Simulation summary

Measurements on Ir4Lu5Ge10 (P4/mbm) find a band gap of 0 eV (tP38 (Co4Sc5Si10 type), a metal, no gap).
Task: estimate the r²SCAN result for Ir4Lu5Ge10 [P4/mbm].
Answer: calculated band gap 0.0 eV

Q: What does HSE give for a random mixed crystal of CaMoxMn1−xO3 (x = 0.25) [Pnma]?
A: The calculated band gap is 1.9 eV.

Task: estimate the PBEsol+DMFT result for TaTiS3Se [P3m1].
Answer: calculated band gap 0.0 eV

Experiment gives CdSnP2 (chalcopyrite, I-42d) a band gap of 1.17 eV (298 K, direct).
Q: What does LDA give for CdSnP2 [P-4m2]?
A: The calculated band gap is 0.0 eV.

Q: What does HSE give for Cr2K3Cl7 [I4/mmm]?
A: The calculated band gap is 0.0 eV.

Task: estimate the HSE result for Rb2Te2 [P-62m].
Answer: calculated band gap 1.3 eV

When Zn3V2O8 (Cmce) is measured, the band gap is 2.96 eV (powder, UV-vis absorption edge with integrating sphere).
Q: What does HSE give for Zn3V2O8 [R-3m]?
A: The calculated band gap is 4.5 eV.

Task: estimate the HSE result for SrVO5SeF [Pbca].
Answer: calculated band gap 4.5 eV

Task: estimate the r²SCAN result for NiCaSi2 [Cmcm].
Answer: calculated band gap 0.0 eV

Task: estimate the HSE result for PuNiCeO6 [P-31c].
Answer: calculated band gap 2.4 eV

As measured, SnMgSrSe4 (orthorhombic) has a band gap of 1.8 eV.
Q: What does G0W0@r²SCAN, plus r²SCAN's shift by spin-orbit coupling give for SnMgSrSe4 [Fdd2] (structure from r2SCAN with the rVV10 vdW correction)?
A: The calculated band gap is 3.3 eV.

Q: What does r²SCAN give for Ga2CuAsSeS [C2221]?
A: The calculated band gap is 0.3 eV.

Q: What does HSE give for ScKSSe [R3m]?
A: The calculated band gap is 2.5 eV.

Q: What does optB88-vdW give for Ag2Tl2SeS [P4mm]?
A: The calculated band gap is 0.4 eV.

Q: What does HSE give for ordered CuI0.5Br0.5 [I-42d]?
A: The calculated band gap is 2.5 eV.

Task: estimate the r²SCAN+rVV10 result for AuSeCl7 [P21/c].
Answer: calculated band gap 1.9 eV